* Cl5 Na1 Ru1 (space group C2/c, #15): r2SCAN+rVV10 shifted to the HSE06 gap n_∞ 2.33, ε_∞ 5.41, n(589 nm) 2.62, optical birefringence (λ → ∞) 0.107, Δn(589 nm) 0.652, absorption threshold for vertical transitions at α = 1 μm⁻¹ 1.62 eV
* AgNbO3 (space group Cmcm): r2SCAN shifted to the HSE06 gap n_∞ 2.49, ε_∞ 6.20, n(589 nm) 2.69, optical birefringence (λ → ∞) 0.009, Δn(589 nm) 0.040, absorption threshold for vertical transitions at α = 1 μm⁻¹ 2.47 eV
* cubic CsPbF3 (space group Pm-3m, #221): r2SCAN shifted to the HSE06 gap with spin–orbit coupling n_∞ 1.73, ε_∞ 3.00, n(589 nm) 1.79, absorption threshold for vertical transitions at α = 1 μm⁻¹ 2.76 eV, calculated onset energy in excess of the band gap E_g 0.07 eV, absorption threshold for vertical transitions at α = 10 μm⁻¹ 4.35 eV [observed: refractive index 1.599 (powder, at 589 nm, grain immersion)]
* C13H9N3O6S2 (space group P-1): r2SCAN+rVV10 shifted to the HSE06 gap n_∞ 1.94, ε_∞ 3.76, n(589 nm) 2.07, optical birefringence (λ → ∞) 0.445, Δn(589 nm) 0.418, absorption threshold for vertical transitions at α = 1 μm⁻¹ 2.41 eV
* Al1 K1 O8 Si3 (space group P-1, #2): r2SCAN shifted to the HSE06 gap n_∞ 1.51, ε_∞ 2.28, n(589 nm) 1.52, optical birefringence (λ → ∞) 0.005, Δn(589 nm) 0.005, Abbe number 84 [observed: refractive index 1.522 (microcline, at 589 nm), size of the birefringence 0.007 (microcline, single crystal, average value for the natural mineral)]
* ZrWO4 (space group I41/amd): r2SCAN+U shifted to the HSE06 gap n_∞ 2.38, ε_∞ 5.65, n(589 nm) 2.46, optical birefringence (λ → ∞) 0.009, Δn(589 nm) 0.015, absorption threshold for vertical transitions at α = 1 μm⁻¹ 3.03 eV
* Bi1 Br1 Te1 (space group P6_3mc, #186): r2SCAN+rVV10 shifted to the HSE06 gap n_∞ 3.11, ε_∞ 9.68, n(589 nm) 3.75, optical birefringence (λ → ∞) 0.254, Δn(589 nm) 0.501, absorption threshold for vertical transitions at α = 1 μm⁻¹ 1.94 eV
* Ba3Y4O9 (space group R32): r2SCAN shifted to the HSE06 gap n_∞ 1.93, ε_∞ 3.72, n(589 nm) 1.97, optical birefringence (λ → ∞) 0.021, Δn(589 nm) 0.025, Abbe number 36